Within r2SCAN with HSE06 band edges, Li on Mg's site in BaMg(CO3)2 in R-3 (in the growth that favours it most) (remark: further charges may be stable) is found to have a formation energy (charge 0, Fermi level at VBM) of 1.06 eV and a formation energy (charge -1, Fermi level at VBM) of 2.50 eV.
HfNi4Al8 in I4/mmm, tetragonal was studied in r²SCAN, where its ⟨ε_2^inter⟩ (800–2500 nm) equals 40.
titanium niobium oxide (TiNb2O7) in P-1, triclinic (elements: metals) was studied in r²SCAN, where its formation energy E_f of the most favorable swap defect between two different elements equals -0.13 eV.
LaNi2AsN in Cmcm, orthorhombic was studied in r²SCAN, where its T_c (μ* = 0.10) equals 0.27 K and its T_c (μ* = 0.16) equals 0.00 K.
Within r²SCAN, FeBe3 in Pm-3m is found to have a magnetization M of 0.4 μ_B/atom.
CaIn6Sn5 in Immm, orthorhombic was studied in r²SCAN, where its 400–700 nm absorption cross section per volume of a sphere in water in the small-particle limit equals 5.3 μm²/μm³ and its 700–1350 nm absorption cross section per volume of a sphere in water in the small-particle limit equals 1.7 μm²/μm³.
Eu6SeO12 in R-3 was studied in r²SCAN, where its conduction-band effective mass equals 6.70 m0.
The V_Ir^× defect in ScFeIrRh in F-43m, cubic (32-atom cell) was studied in N12, where its DOS near E_F (about ±0.4 eV) equals 0.958 states/eV per atom, its spin polarisation in the vicinity of the Fermi level equals -60.03 %, its M_tot per cell equals 32.59 μ_B and its maximum atom-resolved spin moment equals 3.065 μ_B.
In the lab, Sc2O3 (Ia-3) shows a thermal conductivity of 18 W/(m K) (295 K). Within Boltzmann equation in r2SCAN, Sc2O3 in R-3c (temperature: 300) is found to have a direction-averaged lattice contribution to the thermal conductivity at room temperature from Boltzmann transport theory at the r2SCAN level of 15.77 W/m·K, a smallest principal value of the lattice thermal conductivity tensor at room temperature calculated with the r²SCAN functional of 15.7 W/m·K, a κ_L anisotropy (max/min) at room temperature from the r²SCAN phonon BTE of 1.01, an average relative linewidth ⟨Γ/ω⟩ at room temperature from the r2SCAN phonon Boltzmann equation of 1.40 % and a relative coherence contribution to the lattice thermal conductivity at room temperature (BTE, r2SCAN) of 3.00 %.
Conduction electrons in lanthanum oxyhydride (LaHO) in P4/nmm, tetragonal was studied in r2SCAN + SOC, where its highest power factor normalised by the relaxation time at room temperature equals 4.4 ×10¹⁰ W/(m K² s).
LaPdSn3 in Cmmm was studied in r²SCAN, where its mass density equals 7.69 g/cm³.
Within HSE, Er on Cu's site in ErCuS2 in Pnma (remark: 4f levels left out) is found to have a (+2/+1) CTL above the VBM of 2.03 eV, a (+2/+1) CTL below the CBM of 0.63 eV, a (+1/0) CTL above the VBM of 2.29 eV, a (+1/0) CTL below the CBM of 0.37 eV, a (0/-1) CTL above the VBM of 2.61 eV and a (0/-1) CTL below the CBM of 0.05 eV.
Within r²SCAN, ScZrNi4In2 in P-6m2, hexagonal is found to have a density of states at the Fermi level of 0.75 per eV per atom.
Within r²SCAN, Ba2YHfO6 in Fm-3m (remark: metallic, and in good metals electrons carry most of the heat) is found to have a K/G of 1.86, a longitudinal elastic wave velocity (v_l) of 5.74 km/s, a S-wave velocity V_S of 3.21 km/s, an average elastic wave velocity v_m of 3.57 km/s, a Debye temperature (Θ_D) of 423 K and a minimum lattice thermal conductivity of 1.1 W/m·K.
Within r²SCAN, Ag2Ga2GeO6 in C2/m, monoclinic is found to have a static dielectric constant ε_0 of 9.
Within HSE, KGaSe2 in I-42d is found to have a theoretical band gap of 2.7 eV.